{"compound": "α-potassium nitrate", "space_group": "Pnma, #62", "system": "(100) surface plane", "method": "band alignment in G0W0 (on r²SCAN's bands)", "remark": "about 0.5 eV less on a face of like energy", "surface ionisation potential of the most stable crystal face from one-shot GW [eV]": 9.10, "E_vac − E_CBM (G0W0, most stable face) [eV]": 1.47}
{"compound": "BiAlBa2O6", "space_group": "Fm-3m, #225", "method": "r²SCAN", "formation energy [eV per atom]": -2.49}
{"compound": "AlLa3Ge3", "space_group": "Imm2, #44", "method": "r²SCAN", "magnetization M [μB per atom]": 0.14}
{"compound": "Mg2ZnS3", "space_group": "Cc", "system": "Zn vacancy", "method": "r²SCAN with HSE06 band edges", "remark": "further charges may be stable", "unpaired electron count at charge +2": 0.00, "unpaired electron count at charge -1": 1, "unpaired electron count at charge -2": 0.00}
{"compound": "Ag2NO3Br", "space_group": "Pnma, #62", "system": "fluorine substitutional on oxygen (F_O), Wyckoff 4c, x = 0.29, y = 0.25, z = 0.71, at equilibrium with the competing phases the host would decompose into", "method": "r²SCAN with HSE06 band edges", "remark": "By its imaginary polar vibration the perfect crystal would distort at 0 K, and these numbers are for the undistorted form", "energy of defect formation with the Fermi level at the gap centre [eV]": 1.03}
{"compound": "CrO3 (chromium trioxide)", "space_group": "Ama2, #40", "method": "BSE on r²SCAN", "O K-edge XLD [Mb]": 2.99, "energy of the first O K-edge peak below the conduction band minimum (BSE) [eV]": 1.7}
{"compound": "melt-quenched amorphous tin-arsenic-antimony-tellurium (10 at.% Sn, 50 at.% As, 10 at.% Sb and 30 at.% Te)", "method": "r²SCAN with HSE06's shift", "remark": "a learned potential made the glass", "RI at 1550 nm": 4.922}
{"compound": "Sc3Mg13", "space_group": "Amm2", "method": "r²SCAN", "shortest Mg–Mg bond length [Å]": 3.03, "nearest-neighbour Sc–Mg distance [Å]": 3.09}
{"compound": "AgCeF5", "space_group": "C2/c, #15", "method": "HSE06", "calculated VBM–CBM gap [eV]": 2.44}
{"compound": "Sc4Os7Ge6", "space_group": "Im-3m", "method": "r²SCAN", "interband contribution to ε_2 at 0.5 eV": 34, "interband contribution to ε_2 at 0.75 eV": 30, "interband contribution to ε_2 at 1 eV": 25, "interband contribution to ε_2 at 1.25 eV": 18, "interband contribution to ε_2 at 1.5 eV": 19, "interband contribution to ε_2 at 2 eV": 19}
{"compound": "Pd2BaAs2", "space_group": "P4/mmm, #123", "method": "r²SCAN", "remark": "metallic, and in good metals electrons carry most of the heat", "electronic thermal conductivity from the Wiedemann–Franz law at 300 K [W/mK]": 27, "ratio of bulk modulus to shear modulus": 2.15, "v_l [km s⁻¹]": 3.70, "S-wave velocity V_S [km s⁻¹]": 1.98, "mean sound speed [km s⁻¹]": 2.21, "θ_Debye [K]": 234, "minimum lattice contribution to the thermal conductivity [W/mK]": 0.54, "observed": "Debye temperature 248 K (CeMg2Si2-type, primitive tetragonal, single crystal, calorimetric, low-temperature heat capacity)"}
{"compound": "Ru2NiSr6O12", "space_group": "C2/m, #12", "method": "r²SCAN+U", "bulk modulus [GPa]": 127}
{"compound": "K2Na2IrO4", "space_group": "P21/c", "system": "(010) surface, ending in 2 O over 2 Na, from the bulk band edges", "method": "HSE06", "CBM depth below vacuum [eV]": 2.01}
{"compound": "Cu7W", "space_group": "Fm-3m, #225", "method": "BEEF-vdW", "formation energy [eV per atom]": 0.35}
{"compound": "BaTiO3 (BTO)", "space_group": "Amm2, #38", "method": "HSE06", "calculated smallest direct band-gap energy E_g,dir [eV]": 4.19, "calculated band gap with SOC [eV]": 3.74, "observed": "BaTiO3 (tetragonal, P4mm): smallest direct gap 3.13 eV (single crystal, 298 K, from k^2 extrapolation, optical absorption edge), band gap 3.3 eV"}
{"compound": "C16H13BrO2", "space_group": "P21, #4", "method": "r²SCAN+rVV10", "average volume per atom [Å³ per atom]": 9.9}
{"compound": "CuSrGe", "space_group": "P63/mmc, #194", "method": "HSEsol", "bulk modulus [GPa]": 58}
{"compound": "AgRhMg6", "space_group": "I4/mmm, #139", "method": "BLYP", "N(E) within ~0.2 eV of E_F [states/eV per atom]": 0.347}
{"compound": "NiW3P6O24", "space_group": "P1, #1", "method": "HSE06", "calculated VBM–CBM gap [eV]": 1.20}
{"compound": "NiGeTe4", "space_group": "P2/m", "method": "r²SCAN+rVV10", "energy per unit area required to peel a layer from the bulk [meV Å⁻²]": 24.5, "energy of exfoliation [meV per atom]": 105, "exfoliation energy from a more stable stacking [meV Å⁻²]": 30.1, "monolayer density of states at the Fermi level [per eV per atom]": 0.59, "single-layer work function Φ [eV]": 4.94}
{"compound": "BaAuGe", "space_group": "P63/mmc", "method": "r²SCAN", "formation energy [eV per atom]": -0.72}
{"compound": "ZnSrGe3", "space_group": "I4mm, #107", "method": "r²SCAN", "remark": "metallic, and in good metals electrons carry most of the heat", "ratio of bulk modulus to shear modulus": 2.70, "v_l [km s⁻¹]": 3.99, "S-wave velocity V_S [km s⁻¹]": 1.99, "mean sound speed [km s⁻¹]": 2.23, "θ_Debye [K]": 239, "minimum lattice contribution to the thermal conductivity [W/mK]": 0.57}
{"compound": "CrFe5", "space_group": "C2/m", "method": "r²SCAN", "saturation magnetization [T]": 1.71, "Fermi-level spin polarization [%]": -20}
{"compound": "AlZn3La2Ge4", "space_group": "P-4m2, #115", "method": "r²SCAN", "average volume per atom [Å³ per atom]": 20.3}